Values from experiment

| compound | unit cell volume [Å³], measured |
|---|---|
| RbF (rock-salt, Fm-3m, 8 atoms per cell) | 180 |
| HfB2 (P6/mmm, 3 atoms per cell, diffraction) | 30 |
| TeH6C4N2Cl4 (P-1, Z = 2, 123 K, diffraction) | 556 |
| LuB12 (UB12 type, Fm-3m, Z = 4) | 416 |
| RbSn3As3 (Pnma, 28 atoms per cell) | 826 |
| CdH7C3NO6 (Pna21, 72 atoms per cell, 350 K, diffraction) | 726 |
| NaPPdS4 (I4/mcm, 28 atoms per cell, diffraction) | 653 |
| NiMgBi (cubic fluorite-like, F-43m, Z = 4) | 234 |
| AgBi2F12 (P-1, Z = 1, diffraction) | 228 |
| PH9C2NO4 (P-1, Z = 4, 296 K, diffraction) | 589 |
| SrCO3 (Pnma, Z = 4, diffraction) | 255 |
| CuCl (zincblende (B3), F-43m, Z = 4, 298 K) | 158 |
| RbCd13 (D2_3, Fm-3c, Z = 8) | 2670 |
| La4Sb3 (I-43d, Z = 4, diffraction) | 898 |
| ZrSnTe (P4/nmm, Z = 2, single crystal, 296 K, single-crystal X-ray diffraction) | 144 |
| Li2Y5In9 (P4/nmm, 64 atoms per cell, 293 K, diffraction) | 1550 |